## WTaN2 (P3m1), constrained to the WMoN2 lattice
vdW-DF-cx results
theoretical bandgap: 0.00 eV

## LaPd2Zn(10-10) slab (P63/mmc), 3.8 Å thick film
DFT-PBEsol results
theoretical bandgap: 0.00 eV

## RbICl2 (P21/c)
DD-RSH-CAM with spin-orbit coupling results
theoretical bandgap: 4.82 eV

## ZnBi2Te4 (R-3m), sheet, number of layers: 2
DFT-PBE results
theoretical bandgap: 0.34 eV

## mohite (Cu2SnS3)
r2SCAN+rVV10 results
theoretical bandgap: 0.00 eV

## LuAgSe2 (P212121)
DD-r2SCANH with spin-orbit coupling results
theoretical bandgap: 2.25 eV

## Cu2O (Pn-3m), +0.5% biaxial strain in the (001) plane
HSEsol results
theoretical bandgap: 2.05 eV
expt.: unstrained Cu2O (cuprite, Pn-3m): band gap = 2.06 eV

## scheelite-type CaMoO4 (I41/a)
DD-r2SCANH with spin-orbit coupling results
theoretical bandgap: 6.08 eV
expt.: band gap = 3.87 eV (powder, optical band gap)

## K2CuAuCl6 (P21/c)
an optimally tuned hybrid with spin-orbit coupling results
theoretical bandgap: 1.58 eV

## Rb2ZrO3 (Cmcm)
hybrid DFT (HSE06) results
theoretical bandgap: 5.20 eV

## BaSn2V2O8 (R-3m)
hybrid DFT (HSE06) results
theoretical bandgap: 3.18 eV

## γ-TiAl (P4/mmm), at 15 GPa
vdW-DF-cx results
theoretical bandgap: 0.00 eV
expt.: TiAl (phase not stated) at ambient pressure: band gap = 0 eV (metallic, no gap)